Measurements on PtGe (Pnma) find a volume of 16.14 Å³/atom (diffraction).
Task: estimate the DFT-r2SCAN result for PtGe (platinum monogermanide) (space group P63mc, #186).
Answer: volume per atom 18.1 Å³ per atom

Measurements on unstrained TiSi2 (Fddd) find a volume of 14.14 Å³/atom (diffraction).
Q: What does DFT-PBE give for C54-titanium disilicide (uniaxially strained by +1.5% along [010])?
A: The volume per atom is 14.3 Å³ per atom.

Q: What does PET-OMat-S (machine-learned potential) give for NiAg (space group I41/amd)?
A: The volume per atom is 14.1 Å³ per atom.

Q: What does r²SCAN+rVV10 give for Sr2GaSn (space group Amm2, #38)?
A: The volume per atom is 32.5 Å³ per atom.